compound  space group  system  lab value  theory  average volume per atom [Å³ per atom]
8H-SiC  P63mc, no. 186  under uniaxial strain of +3% in the [1-100] direction  unstrained SiC (8-layer polytype, P63mc): volume = 10.34 Å³/atom (diffraction)  r2SCAN+D3(BJ)-ATM  10.5
tetragonal Na2UTaO6  P4mm, no. 99  -  -  r2SCAN+U  14.1
monoclinic V5Ag  P2/m, no. 10  -  -  PET-MAD-S 1.6 (machine-learned potential)  14.0
monoclinic CdBi2S4  C2/m, no. 12  -  -  MACE-MPA-0 (machine-learned potential)  25.5
orthorhombic InGaRhS4  Imma, no. 74  -  -  r2SCAN  19.8
monoclinic Ba2AlSi  P21/m, no. 11  -  -  r2SCAN  34.9
monoclinic Na3LaAc2S6  C2/m, no. 12  -  -  r2SCAN+rVV10  26.4
hexagonal WS2  P-6m2, no. 187  (0001) biaxial strain, ε = +0.75%  unstrained WS2 (R3m): volume = 17.74 Å³/atom (diffraction)  r2SCAN+D3(BJ)  18.7
In3Al3NP5  P3m1  +0.5% uniaxial strain along [1-100]  -  PBEsol  21.2
monoclinic Na2U2O7  C2/m, no. 12  -  -  r2SCAN  14.6
Ga6PSb5  P3m1  -  -  PET-MAD-S 1.6 (machine-learned potential)  27.4
hexagonal Y2RuGa3  P63/mmc, no. 194  -  -  r2SCAN  18.6